ScTi2Mn3 in P4/mmm / DFT-PBEsol / cell volume per atom: 13.8 Å3/atom
lutetium oxide bromide in Pmmn / r2SCAN+rVV10+SOC / cell volume per atom: 22.4 Å3/atom; vs measured: LuOBr (P4/nmm): volume 19.73 Å³/atom (293 K, diffraction)
TiWO4 in Cmmm / r2SCAN+U / unsigned on-site spin magnetic moment (W, w/ SOC): 0.85 Bohr magnetons
Th4N2Sb2SO in C222 / LDA (VWN) (remark: doubtful: the gap is so narrow that the bands may be inverted) / conduction-band effective mass: 0.24 m₀